According to r2SCAN meta-GGA, intermetallic MgZn2Al6 (C2/m) has a volume of 16.3 Å³/atom. At the PBEsol+D3(BJ) level, sodium silver chloride (NaAg4Cl5) (I4/mmm) shows a volume of 19.8 Å³/atom. According to r2SCAN+rVV10, thallium hafnium telluride (TlHfTe2) (P-3m1) has a volume of 30.0 Å³/atom. At the r2SCAN+U level, Sr3LaMn2W2O12 (P21) shows a volume of 13.1 Å³/atom. According to mBEEF, Cu3Ge (Pm-3m) has a volume of 12.4 Å³/atom. According to r2SCAN meta-GGA, rubidium nickel vanadium sulfide (RbNiVS3) (P21/m) has a volume of 20.9 Å³/atom. According to r2SCAN meta-GGA, a substitutionally disordered alloy of Mn0.524Mg1.476Si (Fm-3m) has a volume of 20.1 Å³/atom. At the r2SCAN meta-GGA level, yttrium chromium carbide (Y2CrC2) (Pnma) shows a volume of 16.1 Å³/atom. According to r2SCAN meta-GGA, silver cadmium indium selenide (AgCdInSe3) (P1) (71% unlike-species pairs, Cm ordering) has a volume of 28.4 Å³/atom. According to DFT (PBEsol), ZnCdSSe (R3m) has a volume of 23.4 Å³/atom. According to r2SCAN meta-GGA, bismuth zinc tantalum oxide (Bi3Zn2Ta3O14) (R-3m) has a volume of 12.8 Å³/atom. At the r2SCAN meta-GGA level, intermetallic SrHg (Pm-3m) shows a volume of 31.2 Å³/atom. Experimentally, it has a volume of 30.16 Å³/atom (diffraction). According to r2SCAN+U, calcium manganese oxide (Ca2MnO4) (Cmce) has a volume of 11.5 Å³/atom. According to r2SCAN+rVV10, magnesium zinc telluride (MgZnTe2) (Pmn21) has a volume of 30.7 Å³/atom. According to r2SCAN meta-GGA, YNiGa (P63/mmc) has a volume of 18.5 Å³/atom. According to r2SCAN+rVV10, barium strontium arsenide (BaSrAs2) (Cm) has a volume of 30.9 Å³/atom.